Simulation summary

Compound	Symmetry	Case	experimental value	Theory	Remark	Result
CoPtSc$_2$	P4/mmm	-	-	r2SCAN	-	lightness in the CIE L*a*b* color space 70; CIELAB a* 6; b* -5; C* value in CIELAB color space 7
Ag$_2$AuI$_4$	P$\bar{4}$2m	-	-	r²SCAN+rVV10	-	volume per atom 34.4 Å3/atom
BiLa$_7$	Fm$\bar{3}$m	-	-	r2SCAN	-	plasma frequency 2.95 eV; Fermi-surface rms average of v$_F$ 3.73 ×10⁵ m/s; ρλ 22.6 ×10⁻¹⁶ Ω m²
rutile-type F$_2$Pd	P4$_2$/mnm	-	-	r²SCAN shifted to the HSE06 gap	-	refractive index for 589 nm light polarised normal to the c axis 2.03; real part of the refractive index for E ∥ c at 589 nm 1.94
Ba$_3$O$_7$Ti$_2$	I4/mmm	-	-	r²SCAN+rVV10	-	density 6.08 g/cm³; energy above the lowest-energy combination of other phases -1 meV per atom; cohesion energy 6.45 eV atom⁻¹
As$_3$GeHf$_4$	P$\bar{3}$m1	-	-	r2SCAN	-	calculated bandgap 0.00 eV
Br$_2$ClKMg	P2$_1$/m	-	-	r²SCAN+rVV10	-	nearest-neighbour Mg–Cl distance 2.36 Å; nearest-neighbour Mg–Br distance 2.68 Å; nearest-neighbour K–Cl distance 3.00 Å
VB	I41/amd	at 10 GPa	VB (Cmcm) at ambient pressure: volume 9.16 Å³/atom (295 K, diffraction)	PET-OMat-S (machine-learned potential)	-	volume per atom 8.8 Å3/atom
CsH$_8$Rb$_3$Zn$_2$	P$\bar{3}$m1	-	-	r2SCAN	-	effective mass of electrons 0.76 m_0
CoNaO$_4$P	P2$_1$/c	-	-	r²SCAN+U and HSE06	-	maximum polar LO phonon wavenumber 1156 cm^-1
Cu3GaS4	I-42m	-	-	LDA	-	average DOS within approximately ±0.2 eV of the Fermi level 0.604 states/eV per atom
Al$_4$As$_4$In$_3$P$_3$	R3m	-	-	r²SCAN+rVV10	-	effective mass of electrons 0.36 m_0
BeP$_4$Si$_2$Zn	I$\bar{4}$	-	-	LAK	-	volume per atom 18.2 Å3/atom
C$_3$Cr$_4$Ge$_3$Nb$_2$	C2/c	-	-	r2SCAN	-	calculated bandgap 0.00 eV
AsC$_2$Hf$_4$Zn	P$\bar{6}$m2	-	-	r2SCAN	-	Fermi-level DOS including spin-orbit effects 0.52 per eV per atom
Ca$_2$CuMg$_2$P$_3$	P6$_3$/mmc	-	-	r2SCAN	-	position of the strongest infrared absorption band 348 cm^-1; intensity of the strongest IR band 1500 km/mol; summed IR intensity ΣI_IR 3960 km/mol; maximum polar LO phonon wavenumber 392 cm^-1
Ca$_3$Cu$_2$P$_4$Zn$_2$	P$\bar{3}$m1	free holes	-	HSE06 + SOC	-	Seebeck coefficient at 900 K and a carrier concentration of 1e+18 cm⁻³ 244 μV K⁻¹; Seebeck coefficient at 900 K and a carrier concentration of 1e+19 cm⁻³ 336 μV K⁻¹; Seebeck coefficient at 900 K and a carrier concentration of 1e+20 cm⁻³ 164 μV K⁻¹
CuLaS$_2$	P3m1	sheared by +2.25% between the [0001] and [1$\bar{1}$00] axes	-	optB88-vdW	without LO-TO splitting	highest optical phonon frequency at Γ 315 cm^-1
zinc-blende AlAs	F-43m	-1.5% uniaxial strain along [110]	unstrained AlAs (zincblende, F-43m): electronic permittivity 8.16, refractive index 3.1 (300 K)	PBEsol	-	lowest ω$_{opt}$(Γ) (< 0 if imaginary) 353.8 cm^-1; relative permittivity ε$_r$ (electronic contribution, averaged over directions) 9.485; isotropically averaged refractive index n(λ → ∞) 3.080
Br$_6$K$_2$LiV	C2/m	-	-	HSE06	-	largest absolute integrated magnetization in any V atomic sphere 1.83 μ_B
HfGeMoO6	P42nm	-	-	r²SCAN+U	-	largest sphere-integrated spin magnetisation 1.12 μ_B; energy of the lowest competing magnetic order relative to the lowest altermagnetic order -9.0 meV per magnetic atom
FeSn$_2$(110) on top of PbSb$_2$O$_6$(11$\bar{2}$0)	-	-	-	r²SCAN+rVV10 with HSE06 band edges	this method failed a lab check: a barrier's change between two metals on one substrate	electron injection barrier 0.933 eV; hole injection barrier 2.28 eV
CrCu$_3$Pt$_4$	I4/mmm	-	-	r2SCAN	-	saturation magnetization 0.34 T; spin polarization of the density of states at the Fermi level 17 %
monoclinic Rb₃LiU₂S₆	C2/m	-	-	HSE06	-	calculated min. direct gap 2.38 eV